We ran MACE-MPA-0 (machine-learned potential) on tetragonal Ba₃PtO₄ [No. 139] and found that its mean atomic volume is 19.1 Å^3/atom. In the lab, AgInSe2 (I-42d) shows a volume of 27.27 Å³/atom (diffraction). When AgInSe2 [R3m] is calculated with DFT (PBEsol), the mean atomic volume is 27.5 Å^3/atom. When cubic Nb₄InTe₄Se₄ [No. 216] is calculated with PET-MAD-S 1.6 (machine-learned potential), the mean atomic volume is 27.2 Å^3/atom. When orthorhombic TaSiC₂ [No. 25] is calculated with DFT (LDA), the mean atomic volume is 11.2 Å^3/atom. When BaMg2Ag4 [I4/mmm] is calculated with SevenNet-0 (machine-learned potential), the mean atomic volume is 23.2 Å^3/atom. When PtNi2Cu3 [P-6m2] is calculated with DFT (r2SCAN), the mean atomic volume is 12.0 Å^3/atom. We ran r²SCAN+D3(BJ) on In4Se5S [Cm] (-1.2% uniaxial strain along [010]) and found that its mean atomic volume is 25.3 Å^3/atom. We ran DFT (PBEsol) on monoclinic FeO₂I [No. 12] and found that its mean atomic volume is 13.9 Å^3/atom. When CuCd2GaS4 [I-42m] is calculated with DFT (r2SCAN), the mean atomic volume is 21.8 Å^3/atom. We ran vdW-DF2 on alpha-ThSi2-type lanthanum disilicide [No. 141] and found that its mean atomic volume is 23.7 Å^3/atom. When trigonal Cs₃NaMoWO₈ [No. 156] is calculated with DFT (r2SCAN), the mean atomic volume is 20.6 Å^3/atom. We ran SCAN+rVV10 on trigonal SeP₂O₆F₂ [No. 147] and found that its mean atomic volume is 12.7 Å^3/atom. We ran r²SCAN+rVV10 on rhombohedral CsTlB₂I₈ [No. 148] and found that its mean atomic volume is 39.1 Å^3/atom. When orthorhombic MgAu₆Zn₅ [No. 65] is calculated with DFT (r2SCAN), the mean atomic volume is 15.9 Å^3/atom. We ran rev-vdW-DF2 on monoclinic V₂Zr₂Se₇Te [No. 6] and found that its mean atomic volume is 23.0 Å^3/atom. When Na2NiRh3F12 [R-3m] is calculated with r²SCAN+U, the mean atomic volume is 15.9 Å^3/atom. We ran DFT (PBEsol) on orthorhombic CaMgPb₂P₄ [No. 40] and found that its mean atomic volume is 28.6 Å^3/atom. We ran hybrid DFT (HSE06) on tetragonal Pd₅Ag₂Te [No. 107] and found that its mean atomic volume is 16.6 Å^3/atom. When rhombohedral rubidium lead trichloride (RbPbCl₃) [No. 167] is calculated with DFT (PBEsol), the mean atomic volume is 33.4 Å^3/atom. We ran DFT (PBEsol) on orthorhombic Rb₂PdF₂I₂ [No. 25] and found that its mean atomic volume is 30.4 Å^3/atom. When orthorhombic ZnBe₂S₃ [No. 36] is calculated with hybrid DFT (HSE06), the mean atomic volume is 16.0 Å^3/atom. When hexagonal Hf₅Ga₂B₈ [No. 187] is calculated with DFT (r2SCAN), the mean atomic volume is 11.8 Å^3/atom. We ran DFT (r2SCAN) on tetragonal Si₄₁C₃₉ [No. 81] and found that its mean atomic volume is 10.5 Å^3/atom. We ran DFT (r2SCAN) on monoclinic AgMgF₄ [No. 14] and found that its mean atomic volume is 12.5 Å^3/atom.